Computed values

Q: What does r²SCAN give for CdHgTe2(601) [Pbam]?
A: The surface energy is 0.2 J/m².

Task: estimate the HISS result for CSi3 [P3m1].
Answer: computed band gap 0.0 eV

Q: What does r²SCAN give for Ge3Ru2Y [Cmcm]?
A: The nearest neighbours (Ru–Ge) is 2.42 Å and the nearest neighbours (Y–Ge) is 2.97 Å.

Q: What does r²SCAN give for CoO2 [Pnnm]?
A: The volume is 8 Å³ per atom.
When CoO2 (Cm) is measured, the volume is 10.12 Å³/atom (diffraction).

Q: What does TASK give for Gd2O3 [R-3c]?
A: The largest spin moment on one atom is 6.745 μB.

Task: estimate the r²SCAN result for AsC2Nb4S [P-6m2].
Answer: reflectance (450 nm) 43 %, reflectance (550 nm) 53 %, reflectance (633 nm) 58 % and reflectance (650 nm) 58 %

Q: What does r2SCAN+U give for NiTeO4 [Imma] (at 300 K)?
A: The median speed (heat carriers along the best direction) is 3.7 km/s and the median lifetime (heat carriers along the best direction) is 17 ps.

Q: What does r²SCAN give for BaI6O18Zr [P-1]?
A: The volume is 17 Å³ per atom.
Experiment gives it a volume of 16.63 Å³/atom (298 K, diffraction).

Task: estimate the DD-r2SCANH result for Ag2AlBS4 [I-4].
Answer: computed band gap 3.7 eV

Q: What does r²SCAN give for Hf2PdZn3 [Fmmm]?
A: The field gradient Vzz (Pd) is 12.0 ×10²¹ V/m², the field gradient's asymmetry (Pd) is 0.04, the quadrupole coupling size (Pd) is 191 MHz and the highest NQR line (Pd) is 57.3 MHz.

Q: What does r²SCAN give for CN4Ti8 [P-4m2]?
A: The unscreened plasma energy of free electrons is 2.80 eV, the least unscreened plasma energy over polarisations is 2.67 eV, the lowest plasmon is 15.29 eV, the plasmonic quality −ε1/ε2 at 633 nm is 0.12, the sunlight absorbed by an opaque piece is 43 % and the daylight through a 10 nm film is 27 %.

Q: What does HSE06 give for AlK2NaP2(011) [Ibam] (terminated by P over K, from the bulk band edges)?
A: The surface electron affinity is 1.7 eV.

Task: estimate the r2SCAN+D3(BJ) result for a 2D sheet of Se6VZr2 [R-3] (N = 2 layers) (remark: doubtful: the run may have ended in a false, metastable or unconverged electronic or spin state).
Answer: cleavage energy 0.4 J/m²

Task: estimate the r2SCAN+rVV10 result for CH3LaO7S [P4_3].
Answer: formation energy -1.8 eV per atom

Task: estimate the r²SCAN result for a dilute Hf impurity in CaGa4 [C2/m] (remark: it replaces Ga).
Answer: heat of solution at saturation 1.60 eV and change of volume 11.2 Å³ per solute atom

Task: estimate the r²SCAN result for AuGa2Mg6 [Immm].
Answer: states at the Fermi level per eV per atom of its element (Au 5d) 0.018, states at the Fermi level per eV per atom of its element (Ga 4s) 0.051 and states at the Fermi level per eV per atom of its element (Ga 4p) 0.82

Q: What does r2SCAN+rVV10 give for Bi2CsO6V [P2_1/m]?
A: The computed band gap is 3.1 eV.

Q: What does r²SCAN give for Al2Fe [Fd-3m]?
A: The absorption of a small sphere in water (400 to 700 nm) is 11 μm²/μm³ and the absorption of a small sphere in water (700 to 1350 nm) is 3.9 μm²/μm³.

Task: estimate the r2SCAN+rVV10 result for Th2FeNiSb2 [I-42d].
Answer: volume 23 Å³ per atom

Task: estimate the r2SCAN+rVV10 result for GaGeI3 [Cmcm].
Answer: electron density of states mass 0.58 m_e, effective density of conduction states at 300 K 1.1e+19 per cm³, distance to the next conduction band 0.12 eV, hole mass 0.46 m_e, hole density of states mass 0.70 m_e and effective density of valence states at 300 K 1.5e+19 per cm³

Q: What does r2SCAN+U shifted to the HSE06 gap give for LuMoO6Ra2 [Immm]?
A: The computed onset above band gap is 0.55 eV, the onset of direct absorption at 10 per μm is 1.66 eV, the direct absorption at 589 nm is 0.23 per μm and the efficiency of an ideal solar cell 0.5 μm thick by direct absorption is 10.5 %.

Q: What does r2SCAN with HSE06 band edges give for O vacancy in NaCaSiO3(OH) [P21] (site 2a at 0.29 0.69 0.29) (remark: further charges may be stable)?
A: The transition level above valence band (+2/0) is 2.15 eV and the transition level below conduction band (+2/0) is 4.14 eV.

Q: What does HSE06 give for Co5AlO8 [R-3m]?
A: The computed band gap is 3.4 eV.

Task: estimate the r²SCAN result for Ca3S2Se [P-3m1] (temperature: 300 K).
Answer: lattice thermal conductivity (a) 11 W/(m K), lattice thermal conductivity (b) 11 W/(m K) and lattice thermal conductivity (c) 9.1 W/(m K)

Q: What does HSE06 give for Mg8O16V5 [P1]?
A: The computed band gap is 2.0 eV.

Q: What does r²SCAN give for CuIn4 [P4/mmm]?
A: The unscreened plasma energy of free electrons is 7.81 eV, the least unscreened plasma energy over polarisations is 7.74 eV, the lowest plasmon is 11.49 eV, the plasmonic quality −ε1/ε2 at 633 nm is 1.4, the sunlight absorbed by an opaque piece is 17 % and the daylight through a 10 nm film is 16 %.

Q: What does r2SCAN + SOC give for hole carriers in wurtzite BeS [P6_3mc]?
A: The highest power factor over relaxation time (with a coefficient of at least 100 microvolt per K, 300 K) is 7.9 ×10¹⁰ W/(m K² s).

Task: estimate the optPBE-vdW result for Au2CaGeTi [I-4m2].
Answer: volume 21 Å³ per atom

Q: What does HSE06 + SOC give for hole carriers in skutterudite As3Rh?
A: The highest power factor over relaxation time (300 K) is 0.65 ×10¹⁰ W/(m K² s), the highest power factor over relaxation time (600 K) is 2.5 ×10¹⁰ W/(m K² s) and the highest power factor over relaxation time (900 K) is 5.0 ×10¹⁰ W/(m K² s).

Task: estimate the HSE06 result for Sc4PSe3 [Pm-3m] (+2% biaxial strain in the (111) plane, other dimensions held) (remark: without LO-TO splitting).
Answer: highest zone-center phonon 273 cm⁻¹

Q: What does r²SCAN give for Li2CaEuF8 [I-4]?
A: The nearest neighbours (Li–F) is 1.89 Å, the nearest neighbours (Eu–F) is 2.23 Å and the nearest neighbours (Ca–F) is 2.32 Å.

Task: estimate the r²SCAN result for Ag2Au2In [C2/m].
Answer: states at the Fermi level per eV per atom of its element (Ag 4d) 0.041, states at the Fermi level per eV per atom of its element (Au 5d) 0.073, states at the Fermi level per eV per atom of its element (In 5s) 0.14 and states at the Fermi level per eV per atom of its element (In 5p) 0.40